Calculated properties

hybrid DFT (HSE06) run on CaInNbO5 (C2/c, no. 15) finished: theoretical band gap = 4.27 eV
hybrid DFT (HSE06) run on SrLaCoH6 (F-43m, no. 216), (110) surface, 10.3 Å film (remark: doubtful) finished: theoretical band gap = 0.37 eV
r2SCAN+rVV10 run on Cs4AuCl3 (Cmmm, no. 65) finished: theoretical band gap = 3.66 eV
HSE12s run on Sc3AuGa3Ge2 (P-62m) finished: theoretical band gap = 0.00 eV
hybrid DFT (HSE06) run on Na3La2PaS6 (C2/m, no. 12) finished: theoretical band gap = 0.00 eV
r2SCAN+rVV10 run on As5Te7I (Cm, no. 8) finished: theoretical band gap = 0.35 eV
r2SCAN+rVV10 run on LaYAu2Bi4 (P4mm, no. 99) finished: theoretical band gap = 0.00 eV
DFT (r2SCAN) run on K2(O2)F2 (P21/c) finished: theoretical band gap = 2.09 eV
hybrid DFT (HSE06) run on CaNiOs2O8 (Cmmm, no. 65) finished: theoretical band gap = 0.67 eV
DFT (r2SCAN) run on SrPtP2 (P2/m, no. 10) finished: theoretical band gap = 0.00 eV
hybrid DFT (HSE06) run on Li3Hg2PtO6 (C2/m, no. 12) finished: theoretical band gap = 0.00 eV
hybrid DFT (HSE06) run on K2VS2F (P-3m1, no. 164) finished: theoretical band gap = 1.66 eV
DFT (r2SCAN) run on Na6Cl5F (C2/m, no. 12) finished: theoretical band gap = 5.69 eV
DFT (r2SCAN) run on ordered Hf0.25Ti0.75Se2 (C2/m, no. 12), at 1 GPa finished: theoretical band gap = 0.00 eV
vdW-DF2 run on Hg3ZnS2Te2 (P3m1, no. 156), +2.4% biaxial strain in the (0001) plane finished: theoretical band gap = 0.00 eV
DFT (r2SCAN) run on pyrochlore bismuth zirconate finished: theoretical band gap = 3.31 eV [experiment: Bi2Zr2O7 (defect fluorite, Fm-3m): band gap 2.27 eV (powder, UV-Vis-NIR diffuse reflectance)]
DD-r2SCANH+SOC run on InGa3Te2Se2 (R3m) finished: theoretical band gap = 0.94 eV
DFT (r2SCAN) run on CaCO3 (calcium carbonate) (C2/m, no. 12) finished: theoretical band gap = 5.02 eV
DD-r2SCANH run on Ga4BAs5 (I-4m2) finished: theoretical band gap = 1.18 eV
hybrid DFT (HSE06) run on Zr2PdPt3Si4 (P-4m2, no. 115) finished: theoretical band gap = 0.00 eV
hybrid DFT (HSE06) run on C11H9N3 (P-1, no. 2) finished: theoretical band gap = 3.48 eV
hybrid DFT (HSE06) run on W2Mo3 (Fmmm) finished: theoretical band gap = 0.00 eV
DFT (r2SCAN) run on Y2Ru2Al (Cmce, no. 64) finished: theoretical band gap = 0.00 eV
DFT-PBEsol run on FrBiBr6 (R-3, no. 148), +2.25% biaxial strain in the (11-20) plane, other dimensions held finished: theoretical band gap = 0.00 eV
hybrid DFT (HSE06) run on In2F3 (C2/m, no. 12), (010) surface, 4.3 Å film finished: theoretical band gap = 2.88 eV
PBEsol+U run on Zn3S2Se (R3m, no. 160), +1.5% biaxial strain in the (0001) plane finished: theoretical band gap = 1.90 eV
hybrid DFT (HSE06) run on CdMn2(P2O7)2 (P-1, no. 2) finished: theoretical band gap = 3.27 eV
TASK run on CH6N4O4 (P2_1/c, no. 14), at 2 GPa finished: theoretical band gap = 2.92 eV
DD-r2SCANH run on KNa2YCl6 (R-3, no. 148) finished: theoretical band gap = 8.98 eV
hybrid DFT (HSE06) run on PbCdO3 (Pnma, no. 62) finished: theoretical band gap = 0.80 eV
HISS run on Nb2Rh (I4/mcm, no. 140) finished: theoretical band gap = 0.00 eV
hybrid DFT (HSE06) run on FeAlO4 (I41md) finished: theoretical band gap = 0.51 eV